{"compound": "MnSiN2", "space_group": "Pna21", "method": "r2SCAN", "remark": "without LO-TO splitting", "highest-frequency Γ mode without LO–TO splitting [cm⁻¹]": 945}
{"compound": "Cd2AgSc", "space_group": "Fm-3m", "method": "LDA", "remark": "without LO-TO splitting", "highest-frequency Γ mode without LO–TO splitting [cm⁻¹]": 222}
{"compound": "ordered Hg0.75Zn0.25Se", "space_group": "R3m", "method": "PBEsol", "remark": "without LO-TO splitting", "highest-frequency Γ mode without LO–TO splitting [cm⁻¹]": 213}
{"compound": "ordered ZnS0.5Te0.5", "space_group": "P3m1", "method": "PBEsol", "remark": "without LO-TO splitting", "highest-frequency Γ mode without LO–TO splitting [cm⁻¹]": 326}
{"compound": "AlCo3", "space_group": "Fm-3m", "method": "MACE-MPA-0 (machine-learned potential)", "remark": "without LO-TO splitting", "highest-frequency Γ mode without LO–TO splitting [cm⁻¹]": 313}
{"compound": "Zn3YP3", "space_group": "P6_3/mmc", "method": "r2SCAN", "remark": "has imaginary modes; without LO-TO splitting", "highest-frequency Γ mode without LO–TO splitting [cm⁻¹]": 358}
{"compound": "lithium strontium orthosilicate", "space_group": "P3_121", "method": "r2SCAN", "remark": "without LO-TO splitting", "highest-frequency Γ mode without LO–TO splitting [cm⁻¹]": 965}
{"compound": "AgAl3As2Se2", "space_group": "P-4m2", "method": "r2SCAN", "remark": "without LO-TO splitting", "highest-frequency Γ mode without LO–TO splitting [cm⁻¹]": 404}
{"compound": "strontium pyrotantalate", "space_group": "Cmc2_1", "method": "r2SCAN", "remark": "without LO-TO splitting", "highest-frequency Γ mode without LO–TO splitting [cm⁻¹]": 877}
{"compound": "Au2CaGeS2Se2", "space_group": "C2", "method": "PBEsol", "remark": "without LO-TO splitting", "highest-frequency Γ mode without LO–TO splitting [cm⁻¹]": 351}
{"compound": "Mg2BeN2", "space_group": "I4/mmm", "method": "PBEsol", "remark": "without LO-TO splitting", "highest-frequency Γ mode without LO–TO splitting [cm⁻¹]": 1258}
{"compound": "AlGa3BSb5", "space_group": "Imm2", "method": "PBEsol", "remark": "without LO-TO splitting", "highest-frequency Γ mode without LO–TO splitting [cm⁻¹]": 472}
{"compound": "TeS2", "space_group": "C2", "system": "+6.75% shear strain between [001] and [010]", "method": "PET-MAD-S 1.6+D3(BJ) (machine-learned potential)", "remark": "doubtful: it relaxed to a cell whose proportions differ from the given one's by over 8%; without LO-TO splitting", "highest-frequency Γ mode without LO–TO splitting [cm⁻¹]": 413}
{"compound": "UCaK4Si4O14", "space_group": "P-4n2", "method": "r2SCAN", "remark": "has imaginary modes; without LO-TO splitting", "highest-frequency Γ mode without LO–TO splitting [cm⁻¹]": 1110}
{"compound": "InScO3", "space_group": "R-3", "method": "r2SCAN", "remark": "without LO-TO splitting", "highest-frequency Γ mode without LO–TO splitting [cm⁻¹]": 632}
{"compound": "potassium plumbate", "space_group": "Pnma", "method": "r2SCAN", "remark": "without LO-TO splitting", "highest-frequency Γ mode without LO–TO splitting [cm⁻¹]": 600}
{"compound": "Cd4Mg2TeSSe4", "space_group": "C2/m", "system": "-2.25% isotropic strain within the (001) plane", "method": "N12", "remark": "without LO-TO splitting", "highest-frequency Γ mode without LO–TO splitting [cm⁻¹]": 239}
{"compound": "GaZn2SrSi", "space_group": "I4mm", "method": "HSE06", "remark": "without LO-TO splitting", "highest-frequency Γ mode without LO–TO splitting [cm⁻¹]": 313}
{"compound": "VLiMgO4", "space_group": "Cmcm", "system": "5 GPa", "method": "PBEsol", "remark": "without LO-TO splitting", "highest-frequency Γ mode without LO–TO splitting [cm⁻¹]": 923}
{"compound": "ZnTe", "space_group": "F-43m", "system": "+4.5% shear strain between [110] and [001]", "method": "r2SCAN", "remark": "without LO-TO splitting", "highest-frequency Γ mode without LO–TO splitting [cm⁻¹]": 180, "measured": "unstrained ZnTe (F-43m): highest zone-centre phonon = 176.8 cm⁻¹ (inelastic neutron scattering at room temperature)"}
{"compound": "Sn2Pb3SeTe4", "space_group": "I4mm", "system": "1.5 GPa", "method": "PBEsol", "remark": "without LO-TO splitting", "highest-frequency Γ mode without LO–TO splitting [cm⁻¹]": 125}
{"compound": "LAMOX", "space_group": "P1", "method": "r2SCAN", "remark": "without LO-TO splitting", "highest-frequency Γ mode without LO–TO splitting [cm⁻¹]": 953}
{"compound": "SnGeSiO6", "space_group": "P312", "system": "-4.5% (0001) biaxial strain, out-of-plane dimension fixed", "method": "HSE06", "remark": "without LO-TO splitting", "highest-frequency Γ mode without LO–TO splitting [cm⁻¹]": 905}
{"compound": "CaCsH2F", "space_group": "P4/mmm", "method": "PET-MAD-S 1.6+D3(BJ) (machine-learned potential)", "remark": "without LO-TO splitting", "highest-frequency Γ mode without LO–TO splitting [cm⁻¹]": 1065}
{"compound": "SnHgCu2TeSe3", "space_group": "Cm", "method": "r2SCAN+rVV10", "remark": "without LO-TO splitting", "highest-frequency Γ mode without LO–TO splitting [cm⁻¹]": 226}
{"compound": "AlMoTiN", "space_group": "P-6m2", "method": "PET-MAD-S 1.6 (machine-learned potential)", "remark": "without LO-TO splitting", "highest-frequency Γ mode without LO–TO splitting [cm⁻¹]": 597}
{"compound": "L21 InAu2Sc", "method": "r2SCAN", "remark": "without LO-TO splitting", "highest-frequency Γ mode without LO–TO splitting [cm⁻¹]": 179}
{"compound": "SnHf2S3Se3", "space_group": "P3m1", "system": "+3% isotropic strain within the (0001) plane", "method": "rVV10", "remark": "without LO-TO splitting", "highest-frequency Γ mode without LO–TO splitting [cm⁻¹]": 305}
{"compound": "ordered Sc0.75In0.25N", "space_group": "Pmmm", "system": "-2.4% isotropic strain within the (010) plane", "method": "r2SCAN", "remark": "without LO-TO splitting", "highest-frequency Γ mode without LO–TO splitting [cm⁻¹]": 659}
{"compound": "ordered PtSe0.5S0.5", "space_group": "Fmmm", "system": "-0.75% uniaxial strain parallel to [100]", "method": "r2SCAN", "remark": "without LO-TO splitting", "highest-frequency Γ mode without LO–TO splitting [cm⁻¹]": 398}
{"compound": "ordered InAs0.5Sb0.5", "space_group": "Pmm2", "method": "r2SCAN", "remark": "without LO-TO splitting", "highest-frequency Γ mode without LO–TO splitting [cm⁻¹]": 215}
{"compound": "AlNaSe2S", "space_group": "Cm", "method": "SG4", "remark": "without LO-TO splitting", "highest-frequency Γ mode without LO–TO splitting [cm⁻¹]": 431}